{"compound": "monoclinic La₂MgTiO₆", "space_group": "P2₁/c, monoclinic", "method": "PBE+D3", "lattice constant a [Å]": 5.548, "lattice constant b [Å]": 5.595, "lattice constant c [Å]": 9.612, "cell angle β [degrees]": 125.17, "expt.": "a = 5.564 Å (powder XRD, on the paper's own axes)"}
{"compound": "Li₂AgSb(110) deposited on BaSnO₃(110), coincidence cell 2", "method": "r²SCAN+rVV10 with HSE06 band edges", "valence offset (film less substrate) [eV]": 3.41, "conduction offset (film less substrate) [eV]": 1.49}
{"compound": "tetragonal AgThNTe", "space_group": "P4/nmm, tetragonal", "method": "r²SCAN, harmonic", "lowest optical phonon at Γ (negative if imaginary) by r2SCAN [cm⁻¹]": 40, "highest phonon at Γ without the LO shift by r2SCAN [cm⁻¹]": 516, "lowest phonon among the waves that double the cell (negative if imaginary) by r2SCAN [cm⁻¹]": 25, "most imaginary phonon (negative, or 0 if there is none) by r2SCAN [cm⁻¹]": 0, "top of the phonon spectrum by r2SCAN [cm⁻¹]": 630, "mean phonon frequency by r2SCAN [cm⁻¹]": 184}
{"compound": "monoclinic C₂H₉N₄O₄P", "space_group": "Cc, monoclinic", "method": "r²SCAN+rVV10", "distance to the next valence band [eV]": 0.00}
{"compound": "tetragonal ordered Zr₀.₇₅Ti₀.₂₅O₂", "space_group": "I4̄2m, tetragonal", "system": "hole carriers", "method": "r²SCAN with spin–orbit coupling", "highest power factor over relaxation time (300 K) [×10¹⁰ W/(m K² s)]": 27, "highest power factor over relaxation time (600 K) [×10¹⁰ W/(m K² s)]": 47, "highest power factor over relaxation time (900 K) [×10¹⁰ W/(m K² s)]": 50}
{"compound": "Ag2CdSnS4", "space_group": "I-42m", "system": "Ag vacancy", "method": "r²SCAN+rVV10 with HSE06 band edges", "transition level above valence band (0/-1) [eV]": 0.09, "transition level below conduction band (0/-1) [eV]": 1.22}
{"compound": "orthorhombic KCuThSe₂S", "space_group": "Cmcm, orthorhombic", "method": "r²SCAN with spin–orbit coupling", "valence spin splitting [meV]": 0.00, "valence spin splitting coefficient α [eV Å]": 0.00, "conduction spin splitting [meV]": 0.00, "conduction spin splitting coefficient α [eV Å]": 0.00}
{"compound": "triclinic Li₂USnCl₈", "space_group": "P1̄, triclinic", "method": "r²SCAN+U", "effective density of valence states at 300 K [per cm³]": 1.6e+20, "distance to the next valence band of its spin [eV]": 0.27, "distance to the valence top of the other spin [eV]": 0.14}